Calculated properties

crystal & symmetry & system & measured & functional & remark & result \\
\hline
ScNiF$_{6}$ (scandium nickel fluoride) & No. 148 & at 1.5 GPa & - & r2SCAN+rVV10 & - & largest atomic spin magnetic moment 2.251 Bohr magnetons \\
KNaMnH6 & F-43m & - & - & rSCAN & - & largest atomic spin magnetic moment 3.046 Bohr magnetons \\
La$_{2}$NiVO$_{6}$ (lanthanum nickel vanadium oxide) & No. 148 & at 1.5 GPa & - & r2SCAN+rVV10 & - & largest atomic spin magnetic moment 1.637 Bohr magnetons \\
α-NiMoO$_{4}$ & - & - & ordered moment 1.45 μB (for Ni, 1.5 K, neutron powder diffraction) & LDA & - & largest atomic spin magnetic moment 1.509 Bohr magnetons \\
TiCrSn$_{2}$O$_{8}$ (titanium chromium tin oxide) & No. 71 & - & - & MS-B86bl & - & largest atomic spin magnetic moment 2.012 Bohr magnetons \\
KCeSe$_{4}$ (potassium cerium selenide) & No. 125 & (100) face, 6.3 Å film & - & r2SCAN & - & largest atomic spin magnetic moment 0.923 Bohr magnetons \\
MnO (manganese oxide) & No. 186 & on the lattice of CdO & unstrained MnO (Fm-3m): ordered moment 4.79 μB (for Mn) & TPSS & - & largest atomic spin magnetic moment 4.530 Bohr magnetons \\
Sc$_{2}$TiVO$_{6}$ (scandium titanium vanadium oxide) & No. 146 & - & - & r2SCAN+D3(BJ)-ATM & not the ground state & largest atomic spin magnetic moment 2.086 Bohr magnetons \\
K$_{2}$BaMnV$_{2}$O$_{8}$ & No. 164 & - & - & EV93 & - & largest atomic spin magnetic moment 4.420 Bohr magnetons \\
MnGeO$_{2}$ & No. 36 & - & - & rev-vdW-DF2 & - & largest atomic spin magnetic moment 4.114 Bohr magnetons \\
Cu$_{2}$NiSiO$_{5}$ & No. 12 & - & - & r2SCAN+rVV10 & - & largest atomic spin magnetic moment 1.699 Bohr magnetons \\
Y2CoCrO6 & R-3 & - & - & PBEsol+U+SOC & - & largest atomic spin magnetic moment 2.564 Bohr magnetons; maximum absolute local orbital moment 0.023 Bohr magnetons \\
LiY$_{2}$RuO$_{6}$ (lithium yttrium ruthenium oxide) & No. 12 & at 10 GPa & - & WC & - & largest atomic spin magnetic moment 1.831 Bohr magnetons \\
Ag2MnSnS4 & I-4 & - & - & PBEsol+U & - & largest atomic spin magnetic moment 4.485 Bohr magnetons \\
MnGa2Se4 & I-4 & +1% uniaxial strain along [001] & unstrained MnGa2Se4 (I-4): ordered moment 4.8 μB (for Mn, neutron powder diffraction at 4.2 and 3 K) & r2SCAN & - & largest atomic spin magnetic moment 4.382 Bohr magnetons; median energy of optical excitations 5.410 eV; energy difference ΔE with respect to the unstrained lattice 0.264 meV/atom; uniaxial stress (+ tensile, − compressive) 0.330 GPa \\
CrC (chromium carbide) & No. 225 & -2% biaxial strain in the (001) plane & - & AM05 & doubtful & largest atomic spin magnetic moment 0.000 Bohr magnetons \\
ZnCoS$_{2}$ (zinc cobalt sulfide) & No. 115 & - & - & TASK & - & largest atomic spin magnetic moment 2.372 Bohr magnetons \\